Calculated properties

With r2SCAN+U, we obtain for CaFeSnP3O12 (#161) a field gradient Vzz (Sn) of 0.31 ×10²¹ V/m², a field gradient's asymmetry (Sn) of 0.00, a field gradient Vzz (P) of -1.61 ×10²¹ V/m² and a field gradient's asymmetry (P) of 0.86.

Calculations on ReTlNaF6 (#163) with DFT (r2SCAN) yield a formation energy of -2.45 eV per atom.

Calculations on barium cobalt vanadate (#142) with r2SCAN+U yield a nearest neighbours (V–O) of 1.70 Å, a nearest neighbours (Co–O) of 2.06 Å and a nearest neighbours (Ba–O) of 2.76 Å.

With r2SCAN+U, we obtain for RbCeBe2Cl8 (R-3) a site moments (Ce) of 1.00 μB.

With DFT (r2SCAN), we obtain for Li2SnTeO6 (Pnn2) (at 300 K) a frequency below which heat is carried (50%) of 57 cm-1 and a frequency below which heat is carried (90%) of 148 cm-1.

Experimentally, LiYb2InGe2 (Pnma) has a volume of 22.01 Å³/atom (200 K, diffraction). Calculations on LiYb2InGe2 (Pnma) with DFT (r2SCAN) yield a volume of 21.6 Å³ per atom.

With DFT (r2SCAN), we obtain for Au3K2Cs (#123) a formation energy of -0.32 eV per atom.

Calculations on Au6CaSr5 (#71) with DFT (r2SCAN) yield a states at the Fermi level of 0.68 per eV per atom.